{"formula": "rhombohedral Ti4Ni3Pd", "sg": "R-3m, #166", "xc": "r2SCAN meta-GGA", "ΔE_hull [meV per atom]": 82, "cohesive energy (E_coh) [eV/atom]": 4.96, "D(E_F) [per eV per atom]": 1.07, "bare Sommerfeld coefficient [mJ/(mol K²)]": 20.08, "ρ [g cm⁻³]": 7.03}
{"formula": "orthorhombic La4Au3Sn", "sg": "Pmm2, #25", "xc": "r2SCAN meta-GGA", "ΔE_hull [meV per atom]": 45, "cohesive energy (E_coh) [eV/atom]": 4.52, "D(E_F) [per eV per atom]": 0.86, "bare Sommerfeld coefficient [mJ/(mol K²)]": 16.24, "ρ [g cm⁻³]": 9.04, "ΔE_f with SOC [eV/atom]": -0.888}
{"formula": "orthorhombic Mg5Ni", "sg": "Pmma, #51", "xc": "r2SCAN meta-GGA", "ΔE_hull [meV per atom]": 58, "cohesive energy (E_coh) [eV/atom]": 2.20, "D(E_F) [per eV per atom]": 0.41, "bare Sommerfeld coefficient [mJ/(mol K²)]": 5.76, "ρ [g cm⁻³]": 2.51}
{"formula": "rhombohedral LaYMg2Au4", "sg": "R-3m, #166", "xc": "r2SCAN meta-GGA", "ΔE_hull [meV per atom]": 15, "cohesive energy (E_coh) [eV/atom]": 3.94, "D(E_F) [per eV per atom]": 0.60, "bare Sommerfeld coefficient [mJ/(mol K²)]": 11.36, "ρ [g cm⁻³]": 10.01, "ΔE_f with SOC [eV/atom]": -0.811}
{"formula": "ZrFeAs", "sg": "I4/mmm", "xc": "r2SCAN meta-GGA", "ΔE_hull [meV per atom]": 75, "cohesive energy (E_coh) [eV/atom]": 5.22, "D(E_F) [per eV per atom]": 0.38, "bare Sommerfeld coefficient [mJ/(mol K²)]": 2.73, "ρ [g cm⁻³]": 7.57}
{"formula": "tetragonal Ag3MnSe4", "sg": "I-42m, #121", "xc": "r2SCAN+rVV10", "ΔE_hull [meV per atom]": 158, "cohesive energy (E_coh) [eV/atom]": 3.14, "D(E_F) [per eV per atom]": 0.54, "bare Sommerfeld coefficient [mJ/(mol K²)]": 10.16, "ρ [g cm⁻³]": 5.84}
{"formula": "monoclinic Pd8SnSi2", "sg": "C2/m, #12", "xc": "r2SCAN meta-GGA", "ΔE_hull [meV per atom]": 39, "cohesive energy (E_coh) [eV/atom]": 4.70, "D(E_F) [per eV per atom]": 0.35, "bare Sommerfeld coefficient [mJ/(mol K²)]": 9.0, "ρ [g cm⁻³]": 10.18, "ΔE_f with SOC [eV/atom]": -0.566}
{"formula": "orthorhombic Mg4PdPt5", "sg": "Pmmm, #47", "xc": "r2SCAN meta-GGA", "ΔE_hull [meV per atom]": 46, "cohesive energy (E_coh) [eV/atom]": 4.67, "D(E_F) [per eV per atom]": 0.39, "bare Sommerfeld coefficient [mJ/(mol K²)]": 9.1, "ρ [g cm⁻³]": 12.68, "ΔE_f with SOC [eV/atom]": -0.699}
{"formula": "InNb4S8", "sg": "F-43m", "xc": "r2SCAN meta-GGA", "ΔE_hull [meV per atom]": 33, "cohesive energy (E_coh) [eV/atom]": 5.16, "D(E_F) [per eV per atom]": 0.54, "bare Sommerfeld coefficient [mJ/(mol K²)]": 16.6, "ρ [g cm⁻³]": 4.67}
{"formula": "hexagonal Pt2Zn4GaAl", "sg": "P-6m2, #187", "xc": "r2SCAN meta-GGA", "ΔE_hull [meV per atom]": 21, "cohesive energy (E_coh) [eV/atom]": 3.48, "D(E_F) [per eV per atom]": 0.21, "bare Sommerfeld coefficient [mJ/(mol K²)]": 3.92, "ρ [g cm⁻³]": 10, "ΔE_f with SOC [eV/atom]": -0.513}
{"formula": "orthorhombic Sr3PtP4", "sg": "Immm, #71", "xc": "r2SCAN meta-GGA", "ΔE_hull [meV per atom]": 48, "cohesive energy (E_coh) [eV/atom]": 4.19, "D(E_F) [per eV per atom]": 0.18, "bare Sommerfeld coefficient [mJ/(mol K²)]": 3.28, "ρ [g cm⁻³]": 4.95, "ΔE_f with SOC [eV/atom]": -1.113}
{"formula": "CaTaGe", "sg": "P4/nmm", "xc": "r2SCAN meta-GGA", "ΔE_hull [meV per atom]": 72, "cohesive energy (E_coh) [eV/atom]": 5.12, "D(E_F) [per eV per atom]": 0.48, "bare Sommerfeld coefficient [mJ/(mol K²)]": 3.39, "ρ [g cm⁻³]": 7.40, "ΔE_f with SOC [eV/atom]": -0.484}
{"formula": "monoclinic FeSn2 (iron distannide)", "sg": "C2/m, #12", "xc": "r2SCAN meta-GGA", "ΔE_hull [meV per atom]": 196, "cohesive energy (E_coh) [eV/atom]": 3.53, "D(E_F) [per eV per atom]": 0.52, "bare Sommerfeld coefficient [mJ/(mol K²)]": 3.69, "ρ [g cm⁻³]": 7.61, "ΔE_f with SOC [eV/atom]": 0.198}
{"formula": "monoclinic Ba6PdAs2N", "sg": "P2_1/c, #14", "xc": "r2SCAN+rVV10", "ΔE_hull [meV per atom]": 71, "cohesive energy (E_coh) [eV/atom]": 3.80, "D(E_F) [per eV per atom]": 0.08, "bare Sommerfeld coefficient [mJ/(mol K²)]": 1.9, "ρ [g cm⁻³]": 5.28}
{"formula": "orthorhombic TiPd4Zn3", "sg": "Pmma, #51", "xc": "r2SCAN meta-GGA", "ΔE_hull [meV per atom]": 20, "cohesive energy (E_coh) [eV/atom]": 3.78, "D(E_F) [per eV per atom]": 0.36, "bare Sommerfeld coefficient [mJ/(mol K²)]": 6.72, "ρ [g cm⁻³]": 9.71}
{"formula": "tetragonal BaIrAl6", "sg": "P4/mmm, #123", "xc": "r2SCAN meta-GGA", "ΔE_hull [meV per atom]": 78, "cohesive energy (E_coh) [eV/atom]": 4.30, "D(E_F) [per eV per atom]": 0.36, "bare Sommerfeld coefficient [mJ/(mol K²)]": 6.80, "ρ [g cm⁻³]": 4.97, "ΔE_f with SOC [eV/atom]": -0.457}
{"formula": "monoclinic HfTi2NbC4", "sg": "P2/m, #10", "xc": "r2SCAN meta-GGA", "ΔE_hull [meV per atom]": 27, "cohesive energy (E_coh) [eV/atom]": 7.50, "D(E_F) [per eV per atom]": 0.21, "bare Sommerfeld coefficient [mJ/(mol K²)]": 4.00, "ρ [g cm⁻³]": 7.83, "ΔE_f with SOC [eV/atom]": -0.922}
{"formula": "orthorhombic Ti2MoC3", "sg": "Pnma, #62", "xc": "r2SCAN meta-GGA", "ΔE_hull [meV per atom]": 78, "cohesive energy (E_coh) [eV/atom]": 6.99, "D(E_F) [per eV per atom]": 0.28, "bare Sommerfeld coefficient [mJ/(mol K²)]": 3.96, "ρ [g cm⁻³]": 6.21}
{"formula": "tetragonal ZrFeNiSi2", "sg": "I-4m2, #119", "xc": "r2SCAN meta-GGA", "ΔE_hull [meV per atom]": 25, "cohesive energy (E_coh) [eV/atom]": 5.55, "D(E_F) [per eV per atom]": 0.45, "bare Sommerfeld coefficient [mJ/(mol K²)]": 5.30, "ρ [g cm⁻³]": 6.35}
{"formula": "Sc2MgHfAs4", "sg": "P2/m", "xc": "r2SCAN meta-GGA", "ΔE_hull [meV per atom]": 26, "cohesive energy (E_coh) [eV/atom]": 4.70, "D(E_F) [per eV per atom]": 0.12, "bare Sommerfeld coefficient [mJ/(mol K²)]": 2.24, "ρ [g cm⁻³]": 6.02, "ΔE_f with SOC [eV/atom]": -1.247}
{"formula": "Sr2Rh5Bi4", "sg": "Fmmm", "xc": "r2SCAN meta-GGA", "ΔE_hull [meV per atom]": 112, "cohesive energy (E_coh) [eV/atom]": 3.96, "D(E_F) [per eV per atom]": 0.51, "bare Sommerfeld coefficient [mJ/(mol K²)]": 13.3, "ρ [g cm⁻³]": 9.66, "ΔE_f with SOC [eV/atom]": -0.286}
{"formula": "tetragonal ZrAgZn2", "sg": "P4/mmm, #123", "xc": "r2SCAN meta-GGA", "ΔE_hull [meV per atom]": 104, "cohesive energy (E_coh) [eV/atom]": 3.05, "D(E_F) [per eV per atom]": 0.50, "bare Sommerfeld coefficient [mJ/(mol K²)]": 4.72, "ρ [g cm⁻³]": 8.10}
{"formula": "orthorhombic Ca2In6Ga", "sg": "Cmmm, #65", "xc": "r2SCAN meta-GGA", "ΔE_hull [meV per atom]": 132, "cohesive energy (E_coh) [eV/atom]": 2.65, "D(E_F) [per eV per atom]": 0.45, "bare Sommerfeld coefficient [mJ/(mol K²)]": 9.54, "ρ [g cm⁻³]": 5.94}
{"formula": "orthorhombic Cu4OF5", "sg": "Pmn2_1, #31", "xc": "r2SCAN meta-GGA", "ΔE_hull [meV per atom]": 91, "cohesive energy (E_coh) [eV/atom]": 3.72, "D(E_F) [per eV per atom]": 0.21, "bare Sommerfeld coefficient [mJ/(mol K²)]": 5.0, "ρ [g cm⁻³]": 5.25}
{"formula": "tetragonal Pt4Au5", "sg": "I4/mmm, #139", "xc": "r2SCAN meta-GGA", "ΔE_hull [meV per atom]": 41, "cohesive energy (E_coh) [eV/atom]": 4.38, "D(E_F) [per eV per atom]": 0.65, "bare Sommerfeld coefficient [mJ/(mol K²)]": 13.77, "ρ [g cm⁻³]": 19.78, "ΔE_f with SOC [eV/atom]": 0.030}
{"formula": "Rb2Pt2RhS4", "sg": "Fmmm", "xc": "r2SCAN+rVV10", "ΔE_hull [meV per atom]": 52, "cohesive energy (E_coh) [eV/atom]": 4.37, "D(E_F) [per eV per atom]": 0.13, "bare Sommerfeld coefficient [mJ/(mol K²)]": 2.70, "ρ [g cm⁻³]": 6.06, "ΔE_f with SOC [eV/atom]": -0.795}
{"formula": "monoclinic HgIBr3", "sg": "C2/m, #12", "xc": "r2SCAN+rVV10", "ΔE_hull [meV per atom]": 100, "cohesive energy (E_coh) [eV/atom]": 1.58, "D(E_F) [per eV per atom]": 0.11, "bare Sommerfeld coefficient [mJ/(mol K²)]": 1.25, "ρ [g cm⁻³]": 4.96, "ΔE_f with SOC [eV/atom]": -0.257}
{"formula": "monoclinic Y3Se2S2", "sg": "C2/m, #12", "xc": "r2SCAN+rVV10", "ΔE_hull [meV per atom]": 14, "cohesive energy (E_coh) [eV/atom]": 5.80, "D(E_F) [per eV per atom]": 0.29, "bare Sommerfeld coefficient [mJ/(mol K²)]": 4.76, "ρ [g cm⁻³]": 4.50}
{"formula": "tetragonal Ba2CuOsO6", "sg": "I4/mmm, #139", "xc": "r2SCAN+U", "ΔE_hull [meV per atom]": 10, "D(E_F) [per eV per atom]": 0.58, "bare Sommerfeld coefficient [mJ/(mol K²)]": 13.6, "ρ [g cm⁻³]": 7.79, "ΔE_f with SOC [eV/atom]": -2.038}
{"formula": "orthorhombic LaNiO3", "sg": "Pnma, #62", "xc": "r2SCAN meta-GGA", "ΔE_hull [meV per atom]": 0.0, "cohesive energy (E_coh) [eV/atom]": 5.91, "D(E_F) [per eV per atom]": 0.11, "bare Sommerfeld coefficient [mJ/(mol K²)]": 1.35, "ρ [g cm⁻³]": 7.23, "observed": "LaNiO3 (R-3c): Sommerfeld coefficient = 11.7 mJ/(mol K²) (on a single crystal); LaNiO3 (rhombohedral, R-3c): density = 7.219 g/cm³"}
{"formula": "cubic CsNa4Cu3F12", "sg": "Im-3, #204", "xc": "r2SCAN meta-GGA", "ΔE_hull [meV per atom]": 48, "cohesive energy (E_coh) [eV/atom]": 3.75, "D(E_F) [per eV per atom]": 0.76, "bare Sommerfeld coefficient [mJ/(mol K²)]": 36.0, "ρ [g cm⁻³]": 3.95}
{"formula": "rhombohedral Y2RuAl3", "sg": "R-3m, #166", "xc": "r2SCAN meta-GGA", "ΔE_hull [meV per atom]": 59, "cohesive energy (E_coh) [eV/atom]": 4.83, "D(E_F) [per eV per atom]": 0.64, "bare Sommerfeld coefficient [mJ/(mol K²)]": 9.00, "ρ [g cm⁻³]": 5.21}